First-principles data

| Crystal | Space group | System | Method | Remark | Result | expt. |
|---|---|---|---|---|---|---|
| Ce2S4Sr | I-42d | - | r²SCAN shifted to the HSE06 gap | - | optical absorption edge at 1 μm⁻¹ (direct transitions only) 3.14 eV; calculated absorption onset relative to the band gap 0.01 eV; optical absorption edge at 10 μm⁻¹ (direct transitions only) 4.66 eV; absorption coefficient at 589 nm from direct transitions 0.00 per μm; photovoltaic efficiency limit of a 0.5 μm film from direct optical transitions 2.4 % | - |
| MgRu2Zr3 | P4/mmm | - | PBEsol+DMFT | - | long-time d-shell moment in the paramagnet (maximum over sites) 0.000 μ_B; max. instantaneous d moment 1.477 μ_B; quasiparticle mass enhancement 1.056 | - |
| hexagonal lanthanum oxysulphide | P-3m1 | - | r2SCAN | - | phonon cut-off frequency ν_max 522 cm^-1; highest zone-centre LO frequency 521 cm^-1; mean phonon frequency 235 cm^-1; Debye temperature from the first moment of the phonon density of states 451 K; width of the largest phonon bandgap 0 cm^-1; zero-point vibrational energy 43.7 meV per atom | - |
| Cd2HgSSe2 | Cmc21 | - | Stillinger-Weber (force field) | without LO-TO splitting | ω_max(Γ) 350 cm^-1 | - |
| GaSb/Al0.4375In0.5625As heterojunction, (001) orientation, at the in-plane lattice constant of In0.875Al0.125As | - | - | HSE06 + spin-orbit coupling | - | band offset CBM(In0.5625Al0.4375As) − CBM(GaSb) -0.438 eV; band offset VBM(GaSb) − VBM(In0.5625Al0.4375As) 0.826 eV; calculated Eg(GaSb) 0.655 eV; calculated Eg(In0.5625Al0.4375As) 1.04 eV | - |
| fluorite americium(IV) oxide | - | (001) in-plane biaxial strain of +0.75% | PBEsol | - | average volume per atom 13 A^3/atom | unstrained AmO2 (Fm-3m): volume = 12.95 Å³/atom (diffraction) |
| Br4NpTl | C2/c | - | r²SCAN+rVV10 | - | E_VBM − E_VBM(opposite spin) 1.38 eV; E_CBM(opposite spin) − E_CBM 0.76 eV | - |
| ZnIn2SnP4 | I-42m | In vacancy | r²SCAN with HSE06 band edges | - | (+1/0) thermodynamic transition level above the valence band edge 1.11 eV; (+1/0) thermodynamic transition level below the conduction band edge 0.35 eV | - |
| Ba4PoSe3 | Pmmm | - | r²SCAN+rVV10 | - | VB1–VB2 splitting 0.01 eV | - |
| La7VO7Se5 | Cmcm | - | r²SCAN shifted to the HSE06 gap | - | calculated absorption onset relative to the band gap 0.17 eV; optical absorption edge at 10 μm⁻¹ (direct transitions only) 4.47 eV; absorption coefficient at 589 nm from direct transitions 0.00 per μm; photovoltaic efficiency limit of a 0.5 μm film from direct optical transitions 6.9 % | - |
| CdZn2Te3 | C2221 | Hg substituting for Zn (site 2 of 2), 1 in 8 | r2SCAN | - | unit-cell parameter a 6.323 Å; unit cell dimension b 18.79 Å; c-axis lattice parameter 6.303 Å; average bond length at the dopant site (4 nearest neighbors) 2.825 Å; relative change in mean atomic volume 1.780 % | - |
| U2N2Se | P-3m1 | - | r2SCAN | - | mean atoms-in-molecules (AIM) basin volume for U 18.3 Å³; mean atoms-in-molecules (AIM) basin volume for N 13.1 Å³; mean atoms-in-molecules (AIM) basin volume for Se 26.8 Å³ | - |